Calculated properties

[r2SCAN] AgBiF4 (#141): formation energy from the elements = -2.12 eV atom⁻¹
[r²SCAN+rVV10] AgP2Se6V (#5): computed energy gap Eg of the framework with all Ag atoms removed = 0.34 eV
[r2SCAN] Lu4Pb2RbTe3 (#166): modulus of rigidity = 20 GPa, modulus of elasticity = 52 GPa
[r²SCAN+U] Fe2O3 (ferric oxide) (#164): computed E_gap = 1.43 eV [measured: Fe2O3 (phase not stated): band gap = 2.2 eV (bulk)]
[r2SCAN] Nd3Pt3Bi4 (R3m): formation energy from the elements = -0.85 eV atom⁻¹
[r²SCAN+rVV10] Rb2HgSnTe4 (I-42m): computed E_gap = 0.80 eV
[PBEsol] CdSe (cadmium selenide) (#194): bulk modulus B = 71 GPa [measured: CdSe (wurtzite, P63mc): bulk modulus = 53 GPa]
[r2SCAN] body-centered cubic niobium: bulk resistivity at room temperature = 19.4 μΩ·cm [measured: resistivity = 15.2 μΩ cm (273 K)]